Computed values

PBEsol, harmonic run on chalcopyrite CdGeAs2 finished: lowest non-acoustic phonon frequency at Γ using the PBEsol functional (negative values denote imaginary modes) = 41 cm⁻¹, highest Γ-point phonon frequency without LO-TO splitting (PBEsol) = 259 cm⁻¹, PBEsol frequency of the softest cell-doubling mode (negative values denote imaginary modes) = 37 cm⁻¹, largest imaginary phonon frequency from PBEsol (shown as negative, 0 if none) = 0 cm⁻¹, PBEsol wavenumber of the highest phonon mode = 265 cm⁻¹, average phonon wavenumber in GGA-PBEsol = 155 cm⁻¹ [experiment: highest zone-centre phonon = 274 cm⁻¹ (at room temperature, by Raman scattering, on a slice of an ingot)]
DFT (PBE) run on rock-salt TiN [Fm-3m], +2.4% uniaxial strain parallel to [001] finished: mean density of states in a window of roughly ±0.2 eV centred on EF = 0.437 states/eV per atom, avg. Fermi velocity vF = 6.830 10⁵ m/s, polarization-averaged intraband plasma energy = 7.562 eV, in-plane Drude plasma frequency = 7.638 eV, ħω_p,c = 7.407 eV, mean ρ0 × λ over crystal directions = 6.084 10⁻¹⁶ Ω m² [experiment: unstrained TiN (Fm-3m): plasma energy = 7 eV]
r2SCAN meta-GGA run on Ba2 Cu1 Sb1 Te1 [P6_3/mmc] finished: net magnetic moment μ = 0.00 μ_B/atom
r2SCAN+rVV10 run on LiOH·2H2O [Fdd2] finished: formation energy per atom = -1.25 eV atom⁻¹